DFT results

Calculations on Y6RuO12 (R-3) with r²SCAN yield a volume of 13 Å3/atom.
With r2SCAN+rVV10, we obtain for YAu3S3 (Fddd) a volume of 22 Å3/atom.
Calculations on Hf5TaVC3 (P3m1) (at 1.5 gigapascals) with GGA-PBEsol yield a volume of 15 Å3/atom.
Calculations on zinc-blende InN ((001) plane strained biaxially by +1.2%) with GFN1-xTB (tight binding) yield a volume of 18 Å3/atom. In the lab, unstrained InN (P63mc) shows a volume of 15.39 Å³/atom (diffraction).
With r²SCAN, we obtain for β-Zn2V2O7 (C2/m) a volume of 12 Å3/atom. In experiments on it, the volume is 12.71 Å³/atom (diffraction).
Calculations on CdTi2Mo (P4/mmm) with r²SCAN yield a volume of 17 Å3/atom.
With r2SCANh, we obtain for Ba4VN4 (P-1) a volume of 23 Å3/atom.
With r²SCAN, we obtain for SrGa2As2 (P63/mmc) a volume of 24 Å3/atom.
With r²SCAN, we obtain for ordered In0.5Al0.5P0.75Sb0.25 (R3m) ((11-20) plane strained biaxially by -3%) a volume of 24 Å3/atom.
Calculations on V8GeSi8As7 (P4mm) with r²SCAN yield a volume of 14 Å3/atom.
With r2SCAN+rVV10, we obtain for BS (P-3m1) a volume of 14 Å3/atom.
Calculations on La2Au4GaGe3 (P-4m2) with r²SCAN yield a volume of 21 Å3/atom.
Calculations on PtNb2S6 (C2/m) with r2SCAN+D3(BJ) yield a volume of 19 Å3/atom.
With r2SCAN+U, we obtain for perovskite YTiO3 (Pnma) a volume of 12 Å3/atom. As measured, YTiO3 (Pnma) has a volume of 11.47 Å³/atom (127 K, diffraction).
Calculations on LiAlTiSe4 (I-4) with optB88-vdW yield a volume of 26 Å3/atom.
With GGA-PBEsol, we obtain for ordered ZrNb2MoSi1.5Ge0.5 (C2) a volume of 16 Å3/atom.